First-principles data

ordered HgSe0.5S0.5 [P-4m2]
functional: Stillinger-Weber (force field)
cell volume per atom: 26.6 Å³ per atom

F11 Fe4 [P1]
functional: r2SCAN+U
volumetric mass density: 3.28 g/cm³
ΔE vs. competing phases: 70 meV per atom

B1 Li1 O6 Si2 [C2]
functional: r2SCAN
cell volume per atom: 10.6 Å³ per atom
measured: B1 Li1 O6 Si2 (P21): volume = 11.12 Å³/atom (diffraction)

zinc selenide, (110) plane strained biaxially by +1%
functional: WC
cell volume per atom: 22.6 Å³ per atom
measured: unstrained ZnSe (F-43m): volume = 22.76 Å³/atom (diffraction)

rock-salt HfC [Fm-3m], +1.5% shear strain between [001] and [110]
functional: PET-MAD-S 1.6 (machine-learned potential)
remark: without LO-TO splitting
highest-frequency Γ mode without LO–TO splitting: 417 cm⁻¹

Mo2ZnN [P63/mmc]
functional: r2SCAN
B_0: 232 GPa

S1 Sb2 Se2 [Pnma]
functional: r2SCAN+rVV10
cell volume per atom: 27.2 Å³ per atom

Ag1 Al1 Cu1 [P3m1]
functional: PET-OMat-S (machine-learned potential)
lowest zone-center optical phonon frequency (negative if imaginary): 86.59 cm⁻¹

rhombohedral antimony
functional: PBEsol
unscreened plasma frequency along c: 1.984 eV
bulk resistivity × MFP, directional mean: 71.62 10⁻¹⁶ Ω m²
ρλ along the c-axis: 98.91 10⁻¹⁶ Ω m²

Cd2 Mg1 O6 Zn3 [Cm], point defect V(O)^× (site 1 of 6), supercell size: 36 atoms, reference: pure elements
functional: PBE
E_f: 2.30 eV

antifluorite Rb2Se [Fm-3m], -1.2% biaxial strain in the (001) plane
functional: PBEsol
calculated direct band gap: 2.209 eV

LiGaGe [P63mc]
functional: PBEsol
enthalpy of formation: -0.29 eV/atom